Calculated properties

Sb2AsS2 (C2/m, no. 12), chlorine substituting for sulfur, site 4i at 0.2 0 0.74
functional: DD-RSH-CAM
remark: further charges may be stable
transition level above valence band (+1/0): 0.55 eV
transition level below conduction band (+1/0): 0.00 eV

germanium difluoride (GeF2) (P212121, no. 19), (010) facet, top layer a half layer of Ge, then F, F, F, F, 2 Ge and F, from the bulk band edges
functional: r2SCAN+rVV10
surface electron affinity: 2.25 eV

Zr3Ni3As4 (I-43d, no. 220)
functional: DFT-r2SCAN
electrons per atom (filled shells, Zr 4d): 3.0
band centre from the valence band top (filled shells, Zr 4d): -2.66 eV
electrons per atom (filled shells, Ni 3d): 8.9
band centre from the valence band top (filled shells, Ni 3d): -2.22 eV
electrons per atom (filled shells, As 4s): 1.6
band centre from the valence band top (filled shells, As 4s): -11.40 eV

VCr5Rh6 (Immm, no. 71)
functional: DFT-r2SCAN
states at the Fermi level per eV per atom of its element (V 3d): 1.08
states at the Fermi level per eV per atom of its element (Cr 3d): 0.90
states at the Fermi level per eV per atom of its element (Rh 4d): 0.58

Sc4Pt3 (R-3)
functional: DFT-r2SCAN
unscreened plasma energy of free electrons: 2.40 eV
least unscreened plasma energy over polarisations: 2.34 eV
lowest plasmon: 11.72 eV
plasmonic quality −ε1/ε2 at 633 nm: 0.42
sunlight absorbed by an opaque piece: 42 %
daylight through a 10 nm film: 39 %

Hf2V2Ru (I4/mmm)
functional: DFT-r2SCAN
electrons per atom (filled shells, Hf 5d): 3.0
band centre from the Fermi level (filled shells, Hf 5d): -2.31 eV
electrons per atom (filled shells, V 3d): 3.9
band centre from the Fermi level (filled shells, V 3d): -1.57 eV
electrons per atom (filled shells, Ru 4d): 7.4
band centre from the Fermi level (filled shells, Ru 4d): -2.71 eV

Cs3Al2Bi3 (P21/m)
functional: r2SCAN+rVV10 shifted to the HSE06 gap
refractive index at long wavelengths: 3.11
electronic permittivity: 9.64
refractive index at 589 nm: 3.80
birefringence at long wavelengths: 0.319
birefringence at 589 nm: 0.672
onset of direct absorption at 1 per μm: 1.10 eV

magnesia (MgO)
functional: r2SCAN+U
volume: 9.3 Å³/atom
observed: volume = 9.34 Å³/atom (296 K, diffraction)

Li2MgSi (P-43m, no. 215), lithium self-interstitial
functional: DFT-HSE06
transition level above valence band (+1/0): 0.48 eV
transition level below conduction band (+1/0): 0.02 eV

Cr2Pd9Au (P4/mmm)
functional: DFT-r2SCAN
sizes of spin moments (with spin-orbit coupling, Cr): 3.33 μB

K4RhIr3Se8 (R-3m)
functional: DFT-r2SCAN
energy above hull: 4 meV/atom
cohesive energy: 3.95 eV/atom
density: 6.66 g/cm³
formation energy with spin-orbit coupling: -0.791 eV/atom

MgCdZn2 (I4/mmm), on the lattice of MgAuZn2
functional: DFT-r2SCAN
density of states within about 0.2 eV of the Fermi level: 0.273 states/eV per atom
mean Fermi velocity: 12.03 10⁵ m/s
Drude plasma energy (mean over directions): 9.242 eV
Drude plasma energy (in the basal plane): 9.218 eV
Drude plasma energy (along c): 9.290 eV
resistivity times mean free path, ρλ (mean over directions): 8.232 10⁻¹⁶ Ω m²

Sr3Ga3N5 (P-1)
functional: DFT-r2SCAN
formation energy: -0.77 eV/atom

Cs4OF2 (Pbam, no. 55)
functional: r2SCAN+rVV10
mean Bader charge (Cs): 0.81 e
mean Bader charge (O): -1.44 e
mean Bader charge (F): -0.89 e

TaCr8 (I4/mmm, no. 139), +2.25% shear strain between [100] and [001]
functional: DFT-r2SCAN
mean distance to the nearest neighbour: 2.397 Å
shortest distance from Ta to its first shell of neighbours: 2.560 Å
longest distance from Ta to its first shell of neighbours: 2.931 Å

YFe4Sn6, (001)-oriented film, about 9 Å thick (on the ordered crystal's own axes), with Si for the outermost Sn
functional: DFT-r2SCAN
density of states within about 0.2 eV of the Fermi level: 0.644 states/eV per atom
spin polarisation near the Fermi level: -34.18 %
largest spin moment on one atom: 2.473 μB

TiPt3S3Se5 (P3m1, no. 156)
functional: optB86b-vdW
remark: doubtful: it includes the strain energy of another functional's geometry
formation energy: -0.58 eV/atom

BaCrS2 (P4/nmm, no. 129)
functional: DFT-HSE06
electron mass in the lightest direction: 0.72 m_e
electron density of states mass: 2.4 m_e
effective density of conduction states at 300 K: 9.5e+19 per cm³
hole mass: 2.2 m_e
hole mass in the lightest direction: 1.7 m_e
hole mass in the heaviest direction: 4.6 m_e

FeIrPd (P4/nmm, no. 129), 193Ir Mössbauer spectroscopy
functional: DFT-r2SCAN
isomer shift against Ir metal (Ir): 0.26 mm/s

ZnGa2S4 (P-42m)
functional: DFT-r2SCAN
highest polar longitudinal frequency: 392 cm-1

C12H8F3N3O (P-1)
functional: r2SCAN+rVV10 shifted to the HSE06 gap
refractive index at long wavelengths: 1.79
electronic permittivity: 3.22
refractive index at 589 nm: 1.86
birefringence at long wavelengths: 0.491
birefringence at 589 nm: 0.578
Abbe number: 17

silicon aluminum calcium oxynitride glass (Al/(Si+Al+Ca) = 0.18, Ca/(Si+Al+Ca) = 0.14, N/(N+O) = 0.25)
functional: r2SCAN+rVV10
remark: a learned potential made the glass
density: 2.79 g/cm³

HfZrSe2Te2 (P-3m1), +0.5% biaxial strain in the (0001) plane
functional: r2SCAN+D3(BJ)
volume: 28.1 Å³/atom

CaHN (Pnma)
functional: DFT-r2SCAN
static dielectric constant: 26.1